| compound | symmetry | system | functional | result | experimental value |
|---|---|---|---|---|---|
| Mg4 O8 Si1 Ti1 | F4̄3m | - | PET-OMAD-S (machine-learned potential) | compression modulus 166 GPa | - |
| As1 La4 Te3 | Cmmm | - | r2SCAN+rVV10 | La–As nearest-neighbor distance 3.04 Å; La–Te nearest-neighbor distance 3.20 Å | - |
| Re1 S4 Se2 W2 | Cm | at 1 GPa | r2SCAN+D3(BJ) | longest S–X distance (X = first-shell neighbor) 2.409 Å; ΔV/V0 -2.181 % | - |
| Co1 Ge1 Re1 | P6̄2m | - | LDA (VWN) | magnetization M 0.0 μB/atom | - |
| C14H12O8S4 | P-1 | - | r2SCAN + SOC | energy separation of the spin-split valence bands 0.00 meV; spin-splitting coefficient αVB 0.00 eV Å; SOC-induced conduction-band spin splitting 0.00 meV; conduction-band spin-splitting constant α 0.00 eV Å | - |
| Co3O2F4 | P21/c | - | r2SCAN+U | TN 371 K; TMF 698 K; Curie–Weiss temperature -731 K; total magnon bandwidth W_mag 102 meV; spin-wave velocity vsw (maximum) 27 km/s; minimum spin-wave velocity 14 km/s | - |
| CaMgAu2Al | I-4m2 | - | DFT (r2SCAN) | calcium electric field gradient (Vzz) 1.93 ×10²¹ V/m²; (Vxx − Vyy)/Vzz at the Ca site 0.00; Ca NQCC (absolute value) 1.90 MHz; highest pure quadrupole resonance frequency of calcium 0.407 MHz; magnesium electric field gradient (Vzz) 0.26 ×10²¹ V/m²; (Vxx − Vyy)/Vzz at the Mg site 0.00 | - |
| Ni1 P2 V3 | Pm | - | DFT (r2SCAN) | magnetization M 0.0 μB/atom | - |
| As1 Pd8 S2 | C2/m | - | DFT (r2SCAN) | electronic density of states at the Fermi level N(EF) 0.57 per eV per atom | - |
| zinc-blende gallium(III) phosphide | - | - | SCAN | cell volume per atom 20 Å³ per atom | volume = 20.24 Å³/atom (diffraction) |
| CaLaIn2 | Fm-3m | - | DFT (r2SCAN) | imaginary part of the interband dielectric function at 0.5 eV 14; imaginary part of the interband dielectric function at 0.75 eV 18; imaginary part of the interband dielectric function at 1 eV 17; imaginary part of the interband dielectric function at 1.25 eV 25; imaginary part of the interband dielectric function at 1.5 eV 22; imaginary part of the interband dielectric function at 2 eV 29 | - |
| Ag3 Hf2 Pt1 | P4mm | - | DFT (r2SCAN) | DOS at EF with SOC 0.27 per eV per atom | - |